Q: What does DFT-r2SCAN give for RhSbS in Pca21, #29?
A: The volume per atom is 18.6 Å³/atom.

Task: estimate the PBEsol+D4 result for carbon dioxide in R-3m, #166 (at 0.5 GPa).
Answer: volume per atom 14.1 Å³/atom
In experiments on CO2 (Pa-3) at ambient pressure, the volume is 14.82 Å³/atom (150 K, diffraction).

Q: What does PET-MAD-S 1.6 (machine-learned potential) give for the Ti-Rh compound TiRh7 in Fm-3m, #225 (+1% biaxial strain in the (001) plane)?
A: The volume per atom is 14.0 Å³/atom.

Task: estimate the DFT-r2SCAN result for scandium aluminum antimonide (Sc5AlSb2) in I4/mcm, #140.
Answer: volume per atom 22.3 Å³/atom